Compound, Space group, System, experiment, Functional, Remark, Result
Ac3AlS6, Cmc21, -, -, r²SCAN, -, density ρ 5.23 g/cm^3; formation energy with respect to competing phases 5 meV atom⁻¹; E_coh 5.44 eV atom⁻¹
Rh, -, "(111) film, about 11 Å thick, with Cu for the outermost Rh", -, RPBE, -, WF 4.59 eV
K2BaAg3Sb3, P63/mcm, -, -, "a learned potential, on a structure that the potential relaxed and DFT didn't", -, "equilibrium volume V_0 from ML force field relaxation only (no DFT relaxation) 31.16 Å3/atom; formation energy from a machine-learning potential on its own relaxed structure without DFT relaxation -0.434 eV atom⁻¹; energy relative to competing phases from a machine-learning potential, on a geometry optimized with the potential but not with DFT 93 meV atom⁻¹"
Na2CdO2, Pna21, -, -, r²SCAN, -, magnetization M 0.00 Bohr magnetons per atom
Al4CuRu, I422, -, -, optB88-vdW, -, formation energy -0.32 eV atom⁻¹
HfZrN, Cmmm, -, -, r²SCAN, -, density ρ 9.97 g/cm^3; formation energy with respect to competing phases 9 meV atom⁻¹; E_coh 6.98 eV atom⁻¹; density of states at the Fermi level 0.41 per eV per atom
AlCaPt, Pnma, -, "volume = 19.82 Å³/atom (293 K, diffraction)", r²SCAN, -, volume 19.9 Å3/atom
ordered AgBr0.25Cl0.25I0.5, I4mm, "freestanding sheet, 1L", -, PBE0@PBE, -, computed min. direct gap 3.770 eV
V2CoNiSiGe, I212121, -, -, r²SCAN, doubtful: it includes the strain energy of another functional's geometry, "E_mix (ref. V2CoNiSi2 and V2CoNiGe2, both P-4m2) -0.465 meV atom⁻¹"
GeSb2SeTe3, -, "freestanding sheet, uniaxial strain of +0.5% parallel to the shortest primitive vector", -, LDA, "doubtful: the k-points may have missed a band edge, or a crossing of bands", E_vac − E_VBM 5.26 eV
Cl2F4Ir, P-1, -, -, r²SCAN, -, density ρ 4.35 g/cm^3; formation energy with respect to competing phases 14 meV atom⁻¹; E_coh 3.12 eV atom⁻¹
BeIr2Si, Fm-3m, -, -, r2SCAN with the coupling to phonons, -, r2SCAN Sommerfeld coefficient 2.98 mJ/(mol K²)